HoMnO₃ [P6₃cm, hexagonal] | PBE0 (remark: 4f levels left out) | calculated E_g^dir 3.42 eV [experiment: optical gap 1.35 eV (powder, absorption edge)]
Ti₂CrPt [P4/mmm, tetragonal] | r2SCAN (remark: metallic, and in good metals electrons carry most of the heat) | B/G ratio 2.31 | longitudinal sound velocity 5.27 km s⁻¹ | transverse sound velocity 2.76 km s⁻¹ | mean acoustic wave velocity 3.09 km s⁻¹ | T_Debye 375 K | lower limit of lattice thermal conductivity 1.0 W/(m·K)
CaRhGe [P4/nmm, tetragonal] | r2SCAN | 450 nm reflectance 38 % | 550 nm reflectance 50 % | 633 nm reflectance 48 % | 650 nm reflectance 48 %
La6RuIr2Au [R3] | r2SCAN | shortest La–Ru bond length 2.83 Å | shortest La–Ir bond length 2.91 Å | shortest La–Au bond length 3.09 Å
D022 NbGa₃ | r2SCAN | ρ 8.00 g/cm^3 | formation energy with respect to competing phases -21 meV per atom | cohesive energy 4.09 eV per atom | electronic DOS g(E_F) 0.15 per eV per atom
AlO [Imm2, orthorhombic], under biaxial strain of -3% in the (010) plane, other dimensions fixed | LAK | electron effective mass m* 0.67 m0
Ga₀.₄₃₇₅Al₀.₅₆₂₅Sb–InAs heterointerface, (001) orientation, at the in-plane lattice constant of Al₀.₈₇₅Ga₀.₁₂₅Sb | HSE06+SOC | barrier height for electrons going from Ga0.4375Al0.5625Sb to InAs -1.33 eV | barrier height for holes going from Ga0.4375Al0.5625Sb to InAs 0.294 eV | calculated E_g(Ga0.4375Al0.5625Sb) 1.22 eV | calculated E_g(InAs) 0.187 eV
C12H9ClMnN8 [P-1] | r²SCAN+rVV10 | magnetic moment 0.00 μ_B/atom